Simulation summary

- MgZrAg (space group P4/nmm): HSE06 elastic modulus C33 84.22 GPa, elastic modulus C44 61.79 GPa, ν_VRH 0.245, aggregate compressional wave velocity VP 4.587 km s⁻¹, transverse elastic wave velocity in the polycrystal 2.665 km s⁻¹, Debye temperature ΘD from the average sound velocity 320.8 K
- LuZr3In2 (space group P-3m1): HSEsol elastic modulus C33 172.5 GPa, elastic modulus C44 51.95 GPa, ν_VRH 0.270, aggregate compressional wave velocity VP 4.472 km s⁻¹, transverse elastic wave velocity in the polycrystal 2.511 km s⁻¹, Debye temperature ΘD from the average sound velocity 294.4 K
- TiWRu₄Al₂ (space group P4/mmm): PBEsol elastic modulus C33 448.4 GPa, elastic modulus C44 131.7 GPa, ν_VRH 0.275, aggregate compressional wave velocity VP 6.508 km s⁻¹, transverse elastic wave velocity in the polycrystal 3.629 km s⁻¹, Debye temperature ΘD from the average sound velocity 501.5 K
- scheelite-type PbMoO₄: vdW-DF2 elastic modulus C33 85.8 GPa, elastic modulus C44 25.0 GPa, elastic modulus C66 34.1 GPa [observed: C33 = 92 GPa (wulfenite, 298 K), C44 = 26.7 GPa (experiment of Coquin 1971), C66 = 34.8 GPa (single crystal)]
- MgPd₂Ag₃ (space group P6/mmm): HSE06 elastic modulus C33 182.0 GPa, elastic modulus C44 34.58 GPa, ν_VRH 0.338, aggregate compressional wave velocity VP 4.060 km s⁻¹, transverse elastic wave velocity in the polycrystal 2.007 km s⁻¹, Debye temperature ΘD from the average sound velocity 251.7 K
- Ta₃TiC₂Ge₂ (space group P3m1): PBEsol elastic modulus C33 305.5 GPa, elastic modulus C44 169.6 GPa, ν_VRH 0.298, aggregate compressional wave velocity VP 5.408 km s⁻¹, transverse elastic wave velocity in the polycrystal 2.903 km s⁻¹, Debye temperature ΘD from the average sound velocity 403.3 K
- PdPt₂Pb₂ (space group R3̄m): HSE06 elastic modulus C33 131.4 GPa, elastic modulus C44 34.15 GPa, ν_VRH 0.438, aggregate compressional wave velocity VP 2.972 km s⁻¹, transverse elastic wave velocity in the polycrystal 0.987 km s⁻¹, Debye temperature ΘD from the average sound velocity 121.1 K
- HfScInAl (space group I4/mmm): HSE06 elastic modulus C33 141.8 GPa, elastic modulus C44 68.34 GPa, ν_VRH 0.283, aggregate compressional wave velocity VP 4.533 km s⁻¹, transverse elastic wave velocity in the polycrystal 2.495 km s⁻¹, Debye temperature ΘD from the average sound velocity 302.9 K
- ZrInAl₂ (space group P4/mmm): HSEsol+SOC elastic modulus C33 185.6 GPa, elastic modulus C44 53.84 GPa, ν_VRH 0.291, aggregate compressional wave velocity VP 5.408 km s⁻¹, transverse elastic wave velocity in the polycrystal 2.935 km s⁻¹, Debye temperature ΘD from the average sound velocity 369.7 K
- clinopyroxene CaMgSi₂O₆: B3LYP elastic modulus C33 272 GPa, elastic modulus C44 78.7 GPa, elastic modulus C66 63.7 GPa
- K₂PtCl₄ (space group P4/mmm): PBEsol elastic modulus C33 23.90 GPa, elastic modulus C44 7.37 GPa, ν_VRH 0.258, aggregate compressional wave velocity VP 2.705 km s⁻¹, transverse elastic wave velocity in the polycrystal 1.545 km s⁻¹, Debye temperature ΘD from the average sound velocity 167.3 K
- Nb (space group Im-3m): optB88-vdW elastic modulus C33 240 GPa
- MgNb2B6 (space group P6/mmm): HSEsol elastic modulus C33 502.3 GPa, elastic modulus C44 254.1 GPa, ν_VRH 0.136, aggregate compressional wave velocity VP 10.39 km s⁻¹, transverse elastic wave velocity in the polycrystal 6.744 km s⁻¹, Debye temperature ΘD from the average sound velocity 1060 K
- stannite-type Ag₂ZnGeS₄: PBEsol elastic modulus C33 101.9 GPa, elastic modulus C44 29.25 GPa, highest Gamma-point phonon wavenumber of the calculated cell 367.1 cm-1, ν_VRH 0.359, aggregate compressional wave velocity VP 4.549 km s⁻¹, transverse elastic wave velocity in the polycrystal 2.133 km s⁻¹
- Ti₂V₃Ir (space group R3̄m): PBEsol elastic modulus C33 349.0 GPa, elastic modulus C44 93.99 GPa, ν_VRH 0.321, aggregate compressional wave velocity VP 6.078 km s⁻¹, transverse elastic wave velocity in the polycrystal 3.123 km s⁻¹, Debye temperature ΘD from the average sound velocity 426.7 K
- Ti3Pt12Cu (space group P4/mmm), on the lattice of Mn3Pt12Cu: r2SCAN elastic modulus C33 361.2 GPa, elastic modulus C44 128.4 GPa, ν_VRH 0.321, aggregate compressional wave velocity VP 4.745 km s⁻¹, transverse elastic wave velocity in the polycrystal 2.438 km s⁻¹, Debye temperature ΘD from the average sound velocity 331.1 K